DFT results

Task: estimate the r2SCAN + SOC result for C26H46Si2 (P-1).
Answer: SOC-induced valence-band spin splitting 0.00 meV, valence-band spin-splitting strength α<sub>v</sub> 0.00 eV Å, conduction-electron spin splitting 0.00 meV and conduction band spin splitting parameter α<sub>c</sub> 0.00 eV Å

Q: What does r²SCAN give for Ti<sub>2</sub>Ta<sub>2</sub>Mo<sub>3</sub> (C2/m, No. 12)?
A: The hyperbolic window width is 0.00 eV and the avg. Im ε<sub>inter</sub> for λ from 800 to 2500 nm is 56.

Q: What does r²SCAN give for Cd<sub>3</sub>Mg<sub>2</sub>S<sub>4</sub>Te (R3m, No. 160)?
A: The wavenumber of the lowest-lying optical phonon at the Brillouin zone centre (negative if imaginary) is 28.13 cm^-1, the directionally averaged lattice thermal conductivity κ<sub>L</sub> at room temperature is 7.035 W/mK, the κ<sub>L</sub> perpendicular to c at room temperature is 8.643 W/mK and the κ<sub>l</sub>,avg (300 K, no isotope scattering) is 7.263 W/mK.

Q: What does MACE-MPA-0 (machine-learned potential) give for Lu2NiIrAl4 (Amm2, orthorhombic) (superlattice with 1/1 periodicity)?
A: The formation enthalpy is -0.77 eV/atom.

Task: estimate the MS-B86bl result for PbFeO<sub>3</sub> (Pm-3m, No. 221).
Answer: average DOS within approximately ±0.2 eV of the Fermi level 0.209 states/eV per atom, spin polarization P close to the Fermi level -20.75 % and maximum spin magnetic moment on a single atom 3.075 μ_B
In experiments on PbFeO3 (charge-ordered orthorhombic perovskite superstructure, Cmcm), the ordered moment is 3.8 μB (for Fe, 2 K, neutron powder diffraction).

Q: What does r2SCAN+U give for CuFeAlO<sub>4</sub> (P2<sub>1</sub>, No. 4) (at 300 K)?
A: The phonon frequency below which 50% of the heat is carried is 66 cm^-1 and the phonon frequency below which 90% of the heat is carried is 129 cm^-1.

Task: estimate the r²SCAN result for YZrCu<sub>3</sub> (Cmcm, No. 63).
Answer: electronic density of states at the Fermi level N(E<sub>F</sub>) 0.70 per eV per atom

Q: What does r2SCAN+rVV10 shifted to the HSE06 gap give for Rb<sub>2</sub>BeHfSe<sub>4</sub> (Fddd, No. 70)?
A: The RI at 589 nm (along a) is 2.31, the index of refraction along b at a wavelength of 589 nm is 2.15 and the c-axis refractive index at 589 nm is 2.12.

Task: estimate the r2SCAN with HSE06 band edges result for a lanthanum substitutional on calcium (La<sub>Ca</sub>) in CaHfTi<sub>2</sub>O<sub>7</sub> (P-1, No. 2) (site 2i at 0.25 0.5 0.5, in the growth that favours it most) (remark: further charges may be stable).
Answer: formation energy in the +1 charge state with the Fermi level at the valence band maximum -3.76 eV

Task: estimate the GGA-PBEsol result for Cs<sub>2</sub>YbCl<sub>4</sub> (I4/mmm, No. 139) (-0.75% biaxial strain in the (001) plane).
Answer: wavenumber of the lowest-lying optical phonon at the Brillouin zone centre (negative if imaginary) 40.43 cm^-1

Task: estimate the r²SCAN result for Co<sub>2</sub>AlSn (I4/mmm, No. 139).
Answer: average DOS within approximately ±0.4 eV of the Fermi level 0.296 states/eV per atom, spin polarization P close to the Fermi level 21.94 % and maximum spin magnetic moment on a single atom 0.829 μ_B

Task: estimate the r²SCAN result for SrCo<sub>2</sub>In<sub>9</sub> (P6/mmm, No. 191).
Answer: ρλ figure of merit along the worst transport axis 41.6 ×10⁻¹⁶ Ω m²